hcp Tb (P63/mmc): calculated and measured properties

C44. Calculations give 21.7 GPa with rev-vdW-DF2, 20.9 GPa with DFT (LDA), 22.1 GPa with rVV10, 23.1 GPa with RPBE, 21.3 GPa with optB88-vdW, 25 GPa with DFT (r2SCAN), 21.9 GPa with DFT-PBEsol, 22.8 GPa with revPBE+D3, 22 GPa with vdW-DF-cx, 21.9 GPa with optB86b-vdW, 21.7 GPa with vdW-DF3-opt2, 22.8 GPa with revPBE, 22.4 GPa with PBE+D3 and 22.6 GPa with DFT-PBE. Measurements give 21.8 GPa (hexagonal, single crystal, 298 K), 21.75 GPa (α, close-packed hexagonal, single crystal, 300 K), 21.4 GPa (single crystal, 295 K, ultrasonic pulse superposition) and 21.6 GPa (295 K, measured values compiled by Hearmon).

Poisson's ratio. Calculations give 0.248 with PBE+D3, 0.221 with r2SCAN+rVV10, 0.23 with DFT (r2SCAN), 0.244 with AM05, 0.239 with revPBE+D3, 0.278 with DFT (LDA), 0.22 with LAK, 0.246 with DFT-PBE, 0.272 with vdW-DF2, 0.254 with DFT-PBEsol, 0.267 with BLYP, 0.26 with vdW-DF3-opt2, 0.26 with rVV10 and 0.234 with RPBE. Measurements give 0.261 (derived from other measured elastic data), 0.255 (alpha, hcp), 0.26 (polycrystal, 298 K) and 0.264.

Young's modulus. Calculations give 62.2 GPa with AM05, 61.6 GPa with DFT-PBEsol, 63.2 GPa with MS2, 61.3 GPa with optB86b-vdW, 58.1 GPa with RPBE, 69.6 GPa with LAK, 66 GPa with DFT (r2SCAN), 60.4 GPa with rVV10, 60.9 GPa with rev-vdW-DF2, 61.2 GPa with vdW-DF3-opt2, 58.6 GPa with DFT-PBE, 54.7 GPa with vdW-DF2, 60.7 GPa with DFT (LDA) and 62.6 GPa with revPBE+D3. In the lab it is 57 GPa (polycrystal, 298 K), 55.7 GPa (hcp, 298 K), 57.52 GPa and 57.1 GPa (alpha, hcp, 300 K).

Bulk modulus. Calculations give 41.8 GPa with DFT-PBEsol, 40.9 GPa with MS2, 41.9 GPa with rVV10, 42.3 GPa with optB88-vdW, 42.4 GPa with vdW-DF-cx, 42.5 GPa with vdW-DF3-opt2, 41 GPa with revTPSS, 36.8 GPa with revPBE, 32.9 GPa with PET-OMat, Reuss's bound at 300 K, on a structure that the potential relaxed and DFT didn't, 43.4 GPa with r2SCAN0, 45.5 GPa with DFT (LDA), 39.9 GPa with vdW-DF2, 40.7 GPa with DFT (r2SCAN) and 38.5 GPa with DFT-PBE. In the lab it is 38.7 GPa (α, 298 K), 39.9 GPa, 38.4 GPa (298 K) and 40.7 GPa.

C33. Calculations give 86.2 GPa with vdW-DF3-opt2, 85.5 GPa with DFT-PBEsol, 78 GPa with vdW-DF2, 77.2 GPa with revPBE, 87.5 GPa with revTPSS, 78.2 GPa with DFT (r2SCAN), 84.1 GPa with BEEF-vdW, 85.7 GPa with DFT (LDA), 86.5 GPa with optB86b-vdW, 86.5 GPa with revPBE+D3, 87.2 GPa with vdW-DF-cx, 84.8 GPa with optB88-vdW, 86 GPa with AM05 and 80.4 GPa with DFT-PBE. Measurements give 74.4 GPa (single crystal) and 73.3 GPa (295 K, measured values compiled by Hearmon).

Shear modulus. Calculations give 23.7 GPa with DFT (LDA), 24.3 GPa with vdW-DF3-opt2, 25.4 GPa with MS2, 28.2 GPa with r2SCAN+rVV10, 24.7 GPa with vdW-DF-cx, 21.5 GPa with vdW-DF2, 25.4 GPa with revTPSS, 23.8 GPa with BEEF-vdW, 23.5 GPa with DFT-PBE, 24 GPa with rVV10, 24.6 GPa with DFT-PBEsol, 20.9 GPa with BLYP, 26.8 GPa with DFT (r2SCAN) and 24.2 GPa with rev-vdW-DF2. Experiment gives 22.1 GPa (α, 298 K).

Volume. Calculations give 29.06 Å³/atom with DFT-PBEsol, 33.99 Å³/atom with RPBE, 34.02 Å³/atom with B3LYP, 32.81 Å³/atom with DFT (r2SCAN), 30.93 Å³/atom with PBE+D3, 30.47 Å³/atom with vdW-DF-cx, 33.34 Å³/atom with r2SCANh, 33.87 Å³/atom with r2SCAN0, 32.26 Å³/atom with r2SCAN+rVV10, 30.88 Å³/atom with revPBE+D3, 34.93 Å³/atom with LAK, 28.81 Å³/atom with DFT (LDA), 32.45 Å³/atom with DFT-PBE and 33.68 Å³/atom with hybrid DFT (HSE06). Experiment gives 32.13 Å³/atom (diffraction) and 31.97 Å³/atom (diffraction).

Lattice constant c. Calculations give 5.686 Å with rVV10, 5.685 Å with HSE06+D3, 5.677 Å with DFT-PBE, 5.674 Å with BEEF-vdW, 5.833 Å with hybrid DFT (HSE06), 5.729 Å with DFT (r2SCAN), 5.506 Å with DFT (LDA), 5.597 Å with revTPSS, 5.603 Å with rev-vdW-DF2, 5.739 Å with BLYP, 5.825 Å with r2SCANh, 5.576 Å with MS2, 5.749 Å with RPBE and 5.579 Å with DFT-PBEsol. Measurements give 5.694 Å.

Net moment. Calculations give 6.684 μB/atom with DFT (r2SCAN), 5.947 μB/atom with DFT-PBEsol and 5.885 μB/atom with DFT (LDA). In the lab it is 9.34 μB (saturation moment per atom, magnetization).

Longitudinal speed of sound. Calculations give 3.07 km/s with DFT (r2SCAN). Measurements give 2.94 km/s, 2920 m/s, or 2.92 km/s (293 K) and 2.9 km/s.